DFT results

[PET-OMAD-S (machine-learned potential)] Be (P63/mmc), at 3 GPa: stiffness matrix element C44 = 156.4 GPa, νH = 0.106, isotropic aggregate VP = 12.83 km s⁻¹, polycrystalline transverse sound velocity = 8.513 km s⁻¹, Debye temperature (elastic) = 1408 K [expt.: Be (P63/mmc) at ambient pressure: C44 163 GPa (single crystal), Poisson's ratio 0.05 (293 K), longitudinal speed of sound 13.2 km/s (polycrystal, sintered), transverse speed of sound 8.88 km/s (polycrystal, 295 K), Debye temperature 980 K (calorimetric, average over temperature range)]
[DFT (r2SCAN)] SrAu (Fm-3m): total magnetic moment per atom = 0.0 μ_B/atom
[rev-vdW-DF2] TlTaCl6 (C2/c, No. 15): ΔE_hydrolysis (to HCl) = -0.31 eV per H₂O
[rev-vdW-DF2] TaRuRhAl (P4mm, No. 99): calculated energy band gap = 0.0 eV
[PBEsol+DMFT at 600 K, paramagnetic] Li3Ni4MnO8 (C2/m), double counting: following, kelvin: 600: charge gap of the paramagnetic DMFT solution = 0.0 eV, maximum single-axis long-lived local moment of the paramagnetic phase from DMFT = 2.9 μ_B, maximum root-mean-square z component of the instantaneous local moment in DMFT = 3.08 μ_B
[DFT-PBEsol] δ-Al3Ni2 (P-3m1), +3% uniaxial strain along [0001], other dimensions held: electronic DOS in a window of about ±0.2 eV centered on the Fermi energy = 0.267 states/eV per atom, Drude ħω_p (rms average over x, y and z) = 5.285 eV, basal-plane Drude plasma energy ħω_p = 5.696 eV, Drude plasma energy ħω_p along the c axis = 4.349 eV, (ρλ)_avg over directions = 13.81 10⁻¹⁶ Ω m², ρλ figure of merit for basal-plane transport = 11.98 10⁻¹⁶ Ω m²
[DFT (r2SCAN)] La3BN2(CN2)3 (P2/m, No. 10): volumetric mass density = 3.55 g/cc, decomposition energy ΔEd (compound minus competing phases) = 98 meV/atom, atomisation energy per atom = 6.27 eV atom⁻¹
[hybrid DFT (HSE06)] Ba2CaBr3Cl3 (P-62m, No. 189): calculated energy band gap = 4.8 eV